According to r2SCAN, trigonal BiTiSbO6 in P-31c, #163 has a high-frequency dielectric constant ε∞ (r2SCAN) of 5.42. At the r2SCAN+rVV10, from the Fermi surface level, trigonal Ti2CSb2 in P-3m1, #164 shows a mean free-carrier plasma frequency ωpl of 4.91 eV. According to LDA, the rhombohedral ordered GaP0.5Sb0.5 (11-20) surface in R3m, #160 (thickness t = 6.1 Å) has a surface energy σ of 0.7 J/m^2. According to r2SCAN, beta-GaO(OH) has a static dielectric constant of 12. At the MACE-MPA-0 (machine-learned potential) level, γ-TiCu shows a V/N of 14 A^3/atom. Measurements on TiCu (P4/nmm) find a volume of 14.22 Å³/atom (diffraction). At the WC level, Bi in P63/mmc (remark: doubtful: it includes the strain energy of another functional's geometry) shows a structural energy difference relative to the R-3m form of 94.36 meV per atom. At the r2SCAN level, orthorhombic SrNiIn2 in Cmcm, #63 shows a mass per unit volume of 6.65 g/cm³, a signed distance to the hull of all other phases (positive above) of 52 meV per atom, an E_coh of 3.23 eV/atom and a density of states at the Fermi level of 0.47 per eV per atom. According to r2SCAN, tetragonal CeCo2P2 in I4/mmm, #139 has a net magnetization of 0.0 μB per atom. At the r2SCAN level, cubic ScInF6 in Fm-3m, #225 shows an ε∞ of 2.06, a lowest zone-centre optical mode frequency of -33 1/cm and an ω_max(Γ) with LO–TO splitting of 653 1/cm. According to r2SCAN, monoclinic Tc2FeP4 in Cm, #8 has a maximum local magnetic moment of 1.24 μB, a μ0M of 0.00 T, an absolute value of the spin polarization at EF of 0.0 % and an energy advantage of parallel spin alignment over the best alternative arrangement of -6 meV per magnetic atom. According to r2SCAN, tetragonal W3Ta in P4_2/mmc, #131 has a N(E) within ~0.2 eV of EF of 0.624 states/eV per atom, a Hill-averaged shear modulus GH of 110.0 GPa, a Young's modulus (Voigt–Reuss–Hill average) of 292.4 GPa, a stiffness matrix element C11 of 555.7 GPa, a stiffness matrix element C12 of 157.2 GPa and a stiffness matrix element C13 of 159.4 GPa. According to PBE+D3(BJ), a 2D sheet of PtSe2 has an ionization potential (IP) of 5.6 eV.